DFT results

| formula | space group | system | experimental value | theory | volume [Å^3/atom] |
|---|---|---|---|---|---|
| AgPdTa | Ama2, #40 | - | - | HSE06 | 16 |
| HfNiTe | Cmcm, #63 | - | - | r²SCAN+rVV10 | 21 |
| CaNi$_5$Sn$_3$ | Cmcm, #63 | - | - | r²SCAN | 17 |
| Ba$_4$SSe$_2$Te | Imma, #74 | - | - | r²SCAN+rVV10 | 37 |
| CrIr | P4/mmm | - | - | HSE06 | 13 |
| NbNi$_2$Ti$_2$ | P4/mbm, #127 | - | - | r²SCAN | 14 |
| CoNi$_6$V$_2$ | Fmmm, #69 | - | - | r²SCAN | 11 |
| Cu$_2$HgSSeSiTe$_2$ | Cm, #8 | - | - | HSE06 | 25 |
| Ag$_2$NiSn | P4/nmm, #129 | - | - | BEEF-vdW | 18 |
| Al$_2$Hf$_3$Nb | P-3m1, #164 | - | - | r²SCAN | 19 |
| Er(ClO$_4$)$_3$·H$_2$O | P-1, #2 | - | - | r²SCAN | 12 |
| rutile iridium oxide | - | - | volume 10.68 Å³/atom (diffraction) | r²SCAN | 11 |
| Ag$_3$AsO$_4$ (silver arsenate) | P-43n, #218 | P = 8 GPa | Ag3AsO4 (P-43n) at ambient pressure: volume 14.31 Å³/atom (diffraction) | PET-MAD-S 1.6 (machine-learned potential) | 13 |
| rock-salt InP | Fm-3m | +1.6% uniaxial strain along [110] | unstrained InP (F-43m): volume 25.03 Å³/atom (diffraction) | r²SCAN | 21 |
| Cr$_2$KLuO$_8$ | P-3m1, #164 | - | - | r²SCAN | 17 |
| Nb$_3$Ta$_4$ | R-3m, #166 | - | - | PET-OMAD-S (machine-learned potential) | 18 |